orthorhombic TiSn$_7$O$_{16}$ (Immm, No. 71) | r2SCAN meta-GGA | highest phonon frequency ω$_{max}$: 776 1/cm | first moment of the normalized phonon density of states: 384 1/cm | Θ$_D$ from the first moment of the phonon DOS: 737 K | largest gap in the phonon spectrum: 7 1/cm | zero-point energy (ZPE): 71.5 meV per atom | specific isochoric heat capacity c$_v$ at T = 298 K: 0.390 J/g·K
tetragonal Pd$_7$InTe$_2$ (I4/mmm, No. 139) | r2SCAN meta-GGA | zz component of the In electric-field-gradient tensor in its principal axis system: -2.05 ×10²¹ V/m² | (V$_{xx}$ − V$_{yy}$)/V$_{zz}$ at the In site: 0.00 | magnitude of e²qQ/h at the In site: 38.3 MHz | highest In NQR frequency: 6.39 MHz | zz component of the Te electric-field-gradient tensor in its principal axis system: -1.11 ×10²¹ V/m² | (V$_{xx}$ − V$_{yy}$)/V$_{zz}$ at the Te site: 0.00
TlNiP3O9 (R3) | r2SCAN+U | m$_e$* (∥ ab): 10 mₑ | electron effective mass along c: 12 mₑ
orthorhombic Pt$_5$Ni$_2$Si (Pbam, No. 55), Vac$_\text{Pt}$[0] (next to 4 Ni, 6 Pt and 2 Si), 32-atom cell | PBEsol+DMFT | highest long-lived on-site d-electron moment in the paramagnetic (PM) phase: 0.494 μB | maximum instantaneous local moment of a d shell: 1.065 μB
trigonal InAlP$_2$ (P3m1, No. 156), -1.5% biaxial strain in the (0001) plane | DFT (PBEsol) | lowest optical phonon frequency at Γ (imaginary shown as negative): 69.25 1/cm | directionally averaged lattice thermal conductivity κ$_L$ at 300 K: 35.23 W/(m·K) | lattice thermal conductivity κ$_⊥$ (normal to c) at 300 K: 38.95 W/(m·K) | lattice thermal conductivity in the c direction at 300 K: 27.79 W/(m·K) | isotopically pure lattice thermal conductivity κ$_{pure}$ at 300 K, averaged over x, y and z: 35.34 W/(m·K)
SiGe(100)–CrB interface | r2SCAN with HSE06 band edges (remark: this method failed its lab check) | electron injection barrier: 0.68 eV | hole injection barrier: 0.36 eV
hexagonal Cu$_5$FeIn$_6$O$_{13}$ (P-6m2, No. 187) | r2SCAN+U | shear modulus μ: 40 GPa | elastic modulus (E): 111 GPa
orthorhombic LaPd$_2$Ga (Pnma, No. 62), Ga/Pd site exchange, charge: 0 | r2SCAN meta-GGA | energy cost of swapping two nearby atoms: 0.77 eV
triclinic C$_{18}$H$_{16}$Cl$_2$N$_4$Pd (P-1, No. 2), at 0.5 GPa | PBEsol+DMFT | highest long-lived on-site d-electron moment in the paramagnetic (PM) phase: 0.105 μB | maximum instantaneous local moment of a d shell: 0.823 μB
orthorhombic In$_2$Ga$_2$AlSb$_5$ (C222$_1$, No. 20), +1% biaxial strain in the (001) plane | HSE06 hybrid DFT | calculated minimum direct energy gap: 0.599 eV
Sr2Pd6Ge (Fm-3m) | r2SCAN meta-GGA | 4d-projected local density of states at the Fermi level per eV per strontium atom: 0.12 | 4d-projected local density of states at the Fermi level per eV per palladium atom: 0.24 | 4s-projected local density of states at the Fermi level per eV per germanium atom: 0.008 | 4p-projected local density of states at the Fermi level per eV per germanium atom: 0.80
rhombohedral Sc$_8$CS$_4$ (R-3m, No. 166) | r2SCAN meta-GGA | stiffness coefficient c$_{11}$: 153 GPa | stiffness coefficient c$_{12}$: 53.3 GPa | stiffness coefficient c$_{13}$: 49.8 GPa | stiffness coefficient c$_{33}$: 166 GPa | stiffness coefficient c$_{44}$: 57.5 GPa | stiffness coefficient c$_{14}$: 4.8 GPa
hexagonal ScTi$_2$B$_2$N$_2$ (P6$_3$/mmc, No. 194) | r2SCAN meta-GGA | crystal density: 4.73 g cm⁻³ | decomposition energy (negative if stable): 50 meV per atom | cohesion energy: 6.66 eV atom⁻¹ | DOS at the Fermi level: 0.30 per eV per atom
FeTiO3 (Cmcm) | HSE06 hybrid DFT | calculated VBM–CBM gap: 2.5 eV
KBiGeS4 (P21/c), at 300 K | r2SCAN+rVV10 | κ$_{lat}$: 0.51 W/(m·K) | lattice thermal conductivity κ$_{pure}$ of isotopically pure material: 0.51 W/(m·K) | lattice thermal conductivity at a grain size of 100 nm: 0.46 W/(m·K) | phonon thermal diffusivity: 0.35 mm²/s | volumetric heat capacity at constant volume: 1.47 MJ/(m³ K) | heat-capacity-weighted relative anharmonic linewidth (% of phonon frequency): 7.4
triclinic VS$_2$IBr (P-1, No. 2) | r2SCAN+D3(BJ) (remark: without LO-TO splitting) | maximum zone-center phonon frequency (no LO-TO splitting): 614 1/cm
tetragonal Ti$_2$NiPdCu$_2$In$_2$ (P-4m2, No. 115) | r2SCAN meta-GGA | mean atomic volume: 15 A^3/atom
ZrCoP (Pnma), holes | HSE06 with spin–orbit coupling | Seebeck coefficient (1e+18 cm⁻³ doping, 600 K): -25 uV/K | Seebeck coefficient (1e+19 cm⁻³ doping, 600 K): -24 uV/K | Seebeck coefficient (1e+20 cm⁻³ doping, 600 K): -16 uV/K | Seebeck coefficient (1e+21 cm⁻³ doping, 600 K): 53 uV/K
AgIn3As2Se2 (P-4m2) | DFT (PBEsol) | isotropic shear modulus μ (Hill approximation): 19.06 GPa | Young's modulus E in the Hill approximation: 51.22 GPa | elastic stiffness constant C$_{11}$: 87.08 GPa | elastic stiffness constant C$_{12}$: 31.30 GPa | elastic stiffness constant C$_{13}$: 46.05 GPa | elastic stiffness constant C$_{33}$: 70.04 GPa
tetragonal RbAgCaH$_4$ (I4mm, No. 107), on the lattice of RbKCaH4 | HISS+SOC | calculated VBM–CBM gap: 3.2 eV
orthorhombic PbSi$_5$Ge$_6$ (C222, No. 21) | PET-OMat-S (machine-learned potential) (remark: without LO-TO splitting) | maximum zone-center phonon frequency (no LO-TO splitting): 381 1/cm
tetragonal TiV$_2$Ga$_2$ (P4/mbm, No. 127) | r2SCAN meta-GGA | plasma frequency: 2.68 eV | RMS Fermi velocity: 3.00 ×10⁵ m/s | ρ$_0$ × λ: 21.0 ×10⁻¹⁶ Ω m² | minimum plasma frequency: 1.86 eV | maximum plasma frequency: 3.83 eV | ρλ product along the best axis: 10.6 ×10⁻¹⁶ Ω m²
hexagonal LuIn$_2$ (P6/mmm, No. 191) | r2SCAN meta-GGA | near-Fermi-level density of states (DOS, window half-width ≈ 0.4 eV): 0.369 states/eV per atom
α-germanium(II) telluride (R3m, No. 160) | PET-OMAD-S (machine-learned potential) | elastic stiffness constant C$_{44}$: 40.23 GPa | Poisson's ratio (Hill): 0.227 | longitudinal sound velocity v$_l$ (polycrystalline): 3.440 km s⁻¹ | aggregate shear-wave velocity V$_S$: 2.045 km s⁻¹ | Debye temperature Θ$_D$ from the average sound velocity: 227.3 K [experiment: Poisson's ratio = 0.25 (rhombohedral, ceramic, 300 K, derived from ultrasonic sound velocities), longitudinal speed of sound = 2.98 km/s (polycrystal, 300 K, resonant ultrasound), transverse speed of sound = 1.959 km/s (rhombohedral, ceramic, 300 K, ultrasonic flaw detector), Debye temperature = 166 K (calorimetric, from liquid-helium-range heat capacity)]